Simulation summary

We ran r²SCAN+U on UNa2F6 (space group P-3, #147) and found that its average volume per atom is 13 A^3/atom. Experimentally, UNa2F6 (P3) has a volume of 13.01 Å³/atom (diffraction).
We ran DFT (PBEsol) on Nb (space group Im-3m, #229) (-0.75% isotropic strain within the (001) plane) and found that its average volume per atom is 17 A^3/atom. In the lab, unstrained Nb (Im-3m) shows a volume of 18.07 Å³/atom (diffraction).
We ran r²SCAN+rVV10 on SnY2Te5Se2 (space group Cmcm, #63) and found that its average volume per atom is 28 A^3/atom.
When C (space group Fd-3m) (+1.6% biaxial strain in the (001) plane) is calculated with SCC-DFTB (tight binding), the average volume per atom is 6 A^3/atom. In the lab, unstrained C (Fd-3m) shows a volume of 5.67 Å³/atom (283 K, diffraction).
We ran DFT (r2SCAN) on Eu2FeN2H2 (space group I4/mmm) and found that its average volume per atom is 12 A^3/atom.
When FeIn2O5H (space group P3m1, #156) is calculated with r²SCAN+rVV10, the average volume per atom is 11 A^3/atom.
We ran r²SCAN+rVV10 on Sn2CrTlSe6 (space group C2/m, #12) and found that its average volume per atom is 29 A^3/atom.
We ran r²SCAN+D4 on MoPTe (space group P6_3/mmc, #194) and found that its average volume per atom is 21 A^3/atom.
We ran hybrid DFT (HSE06) on Zn2RbSbTe (space group I4mm, #107) and found that its average volume per atom is 31 A^3/atom.
We ran r²SCAN+rVV10 on WNaO2N (space group P2_12_12_1, #19) and found that its average volume per atom is 12 A^3/atom.
We ran PET-MAD-S 1.6 (machine-learned potential) on rutile ZnF2 (P = 4 GPa) and found that its average volume per atom is 11 A^3/atom. Experimentally, ZnF2 (P42/mnm) at ambient pressure has a volume of 11.55 Å³/atom (diffraction).
We ran r²SCAN+rVV10 on HfBeB (space group P-6m2) and found that its average volume per atom is 11 A^3/atom.
We ran DFT (PBEsol) on SnSiO4 (space group I-4) (-1.2% uniaxial strain along [001]) and found that its average volume per atom is 18 A^3/atom.
When MgLiAs (space group F-43m, #216) (P = 10 GPa) is calculated with MS2, the average volume per atom is 17 A^3/atom.
We ran DFT (r2SCAN) on ordered Mg0.5Cd1.5B2O5 (space group P1, #1) and found that its average volume per atom is 11 A^3/atom.
We ran r²SCAN+D3 on LiCl·6H2O (space group I-4, #82) and found that its average volume per atom is 7 A^3/atom.